Computed values

tetragonal ZrNaKCl6 (I-4) | AM05 | cell volume per atom 29.6 Å³ per atom
orthorhombic copper molybdate (Cmcm) | r2SCAN | cell volume per atom 12.8 Å³ per atom [experiment: CuMoO4 (P-1): volume = 12.68 Å³/atom (diffraction)]
hexagonal Mo3TiN4 (P63mc) | r2SCAN | cell volume per atom 9.9 Å³ per atom
rhombohedral Sr3Al2Se6O18 (R-3c) | r2SCAN | cell volume per atom 14.5 Å³ per atom
cubic trinickel tetrasulfide (Fd-3m) | PBE0 | cell volume per atom 15.9 Å³ per atom [experiment: volume = 15.10 Å³/atom (diffraction)]
trigonal CuNi3Ca2Si2 (P3m1) | r2SCAN | cell volume per atom 17.0 Å³ per atom
tetragonal Cu2AgSbTe4 (I-42m) | HSEsol | cell volume per atom 28.6 Å³ per atom
La3CSe2 (C2/c) | r2SCAN+rVV10 | cell volume per atom 26.0 Å³ per atom
Cu16BeGa6ZrB8S32 (P-4) | r2SCANh | cell volume per atom 16.2 Å³ per atom
monoclinic InMn2KBr6 (C2/c) | r2SCAN+U+rVV10 | cell volume per atom 32.8 Å³ per atom
tetragonal Zn2Sn2PbTe5 (I4mm) | r2SCAN | cell volume per atom 29.7 Å³ per atom
GeOsS (P212121) | r2SCAN+rVV10 | cell volume per atom 16.0 Å³ per atom
YSc2GaN4 (Pmm2) | LDA | cell volume per atom 13.9 Å³ per atom
ThCr2Si2-type Ni2LaAs2 | r2SCAN | cell volume per atom 17.4 Å³ per atom
tetragonal Cr2Ba3S6 (I4/mmm) | HSE06 | cell volume per atom 25.3 Å³ per atom
monoclinic calcium metavanadate (C2/m) | r2SCAN+U | cell volume per atom 14.2 Å³ per atom
chalcopyrite AGSe | HSE06 | cell volume per atom 25.1 Å³ per atom [experiment: volume = 24.42 Å³/atom (diffraction)]
rhombohedral ZnHg2PbTe4 (R3m) | PET-OMAD-S+D3(BJ) (machine-learned potential) | cell volume per atom 34.0 Å³ per atom
tetragonal Zn4PbSe2Te3 (I-4m2) | PET-OMat-S (machine-learned potential) | cell volume per atom 30.0 Å³ per atom
rhombohedral Zn4HgTe5 (R3m), under 0.5 GPa | LDA | cell volume per atom 28.9 Å³ per atom
Sc5In3N8 (Immm) | HSE06 | cell volume per atom 11.8 Å³ per atom
monoclinic HgBaGe2O6 (P21/c) | r2SCAN | cell volume per atom 17.3 Å³ per atom
MgHf3Mn2 (P4/mmm) | r2SCAN | cell volume per atom 18.0 Å³ per atom
trigonal Co3Mg3Sc2 (P-3m1) | r2SCAN | cell volume per atom 17.4 Å³ per atom